Calculated properties

Calculations on a sheet of 2H-TaS2 (space group P63/mmc) (3 layers) with rVV10 yield an energy of cleavage of 0.5 J m-2.
Calculations on LiGaGe-type LiZnSb with r²SCAN, averaged at 300 K yield an avg. m_h* of 0.24 m₀.
Calculations on TiTaMo3S10 (space group Cm, No. 8) with r²SCAN yield a maximum local magnetic moment of 0.15 μ_B, a spontaneous magnetization of 0.01 T, a magnitude of the spin polarization at the Fermi level of 11 % and a FM stabilisation energy against the most favourable competing order of 5 meV per magnetic atom.
Calculations on ZnSnCl6 (space group P312, No. 149) (start: r²SCAN) with G0W0 from r²SCAN yield a minimum direct G0W0 band gap (r2SCAN starting point) of 3.49 eV and an energy difference between the lowest direct and fundamental quasiparticle gaps (G₀W₀, r²SCAN starting point) of 0.00 eV.
With r²SCAN, we obtain for TiMo (space group Pm-3m, No. 221) (remark: without LO-TO splitting) a highest-frequency Γ mode without LO–TO splitting of 242 cm-1.
Calculations on a sheet of ordered In0.5Ga0.5S (space group P-3m1, No. 164) (1 layer thick) with PBE+D3(BJ) yield an energy of cleavage of 0.3 J m-2.
Calculations on hexagonal LiO (space group P63/mmc, No. 194) (biaxially strained by +1.5% in the (11-20) plane) with GW (G0W0 from PBE) yield a computed electronic band gap of 5.2 eV. When unstrained LiO (P63/mmc) is measured, the optical gap is 3.0 eV (powder, 295 K, UV/Vis diffuse reflectance).
Calculations on 2H-SiC (space group P63mc) (+0.5% biaxial strain in the (10-10) plane) with GW (G0W0 from PBE) yield a computed direct gap E_g,dir of 4.969 eV. As measured, unstrained SiC (3C, F-43m) has a smallest direct gap of 5.8 eV (X5v-X1c critical point transition, assigned with band calculation, reflectivity).
With r²SCAN, we obtain for CaZnSi (space group P-6m2, No. 187) a crystal density of 3.46 g/cm^3, a signed distance to the hull of all other phases (positive above) of 41 meV atom⁻¹, an energy of cohesion of 3.23 eV per atom and a density of states at the Fermi level of 0.36 per eV per atom.
With HSE06, we obtain for Rb2BaO2 (space group P-3m1, No. 164) a computed smallest direct band-gap energy E_g,dir of 1.59 eV and a crystal density of 4.11 g/cm^3.
Calculations on Sr3Bi2Te2S4 (space group R-3m, No. 166) with HSE06 yield a computed electronic band gap of 1.6 eV.
Calculations on FePS3 (space group C2/m) (+2.4% biaxial strain in the (001) plane) with rev-vdW-DF2 (remark: not the ground state) yield a computed electronic band gap of 0.1 eV.
Calculations on WMo2 (space group P-3m1, No. 164) with LDA yield an average DOS within approximately ±0.2 eV of the Fermi level of 0.555 states/eV per atom and a Fermi velocity averaged over the Fermi surface of 7.767 10⁵ m/s.
With PBE, we obtain for EuRu2Si2 (space group I4/mmm, No. 139) a maximum local magnetic moment of 6.64 μ_B, a spontaneous magnetization of 0.92 T, a magnitude of the spin polarization at the Fermi level of 45 % and a FM stabilisation energy against the most favourable competing order of 22 meV per magnetic atom.
Calculations on LaAuSi (space group P-6m2) with r²SCAN (remark: the magnetic order is undecided) yield a total magnetic moment per atom of 0.1 μB/atom.
Calculations on Sr2AsI (space group R-3m, No. 166) with PBEsol yield a softest optical mode frequency at q = 0 (negative if unstable) of 58.85 cm-1, an orientation-averaged phonon thermal conductivity at room temperature of 1.543 W/m-K, a κ_L perpendicular to c at room temperature of 1.767 W/m-K, a lattice thermal conductivity parallel to c (300 K) of 1.095 W/m-K and a directionally averaged lattice thermal conductivity at room temperature without isotope scattering of 1.544 W/m-K.
Calculations on ordered HfBr1.5Cl1.5 (space group P-62m, No. 189) with r²SCAN+rVV10 yield a V/N of 28 Å3/atom.
Calculations on SrCuFeF7 (space group C2/c, No. 15) with r²SCAN yield a maximum local magnetic moment of 3.95 μ_B, a spontaneous magnetization of 0.00 T and a FM stabilisation energy against the most favourable competing order of -46 meV per magnetic atom.
With r²SCAN, we obtain for KRhF6 (space group R-3, No. 148) a total magnetic moment per atom of 0.0 μB/atom.
Calculations on LiVO2F2 (space group P21/c) with r²SCAN yield a crystal density of 3.43 g/cm^3, a signed distance to the hull of all other phases (positive above) of -4 meV atom⁻¹ and an energy of cohesion of 5.12 eV per atom.
With r²SCAN, we obtain for NaInO2 (space group Fd-3m, No. 227) a ΔE_f of -1.9 eV per atom.
Calculations on PrTbO2Te (space group P4/mmm, No. 123) with r²SCAN yield a ΔE_f of -3.2 eV per atom.
Calculations on ScGaPAs (space group R3m, No. 160) (keeping the InGaPAs lattice) with LDA yield a polycrystalline shear modulus in the Voigt-Reuss-Hill approximation of 8.33 GPa, a VRH Young's modulus of 24.08 GPa, a C11 of 99.82 GPa, a C12 of 54.90 GPa and a C13 of 58.36 GPa.
With PET-MAD-S 1.6 (machine-learned potential), we obtain for BaSn2Sb2 (space group P-3m1, No. 164) (remark: without LO-TO splitting) a highest-frequency Γ mode without LO–TO splitting of 134 cm-1.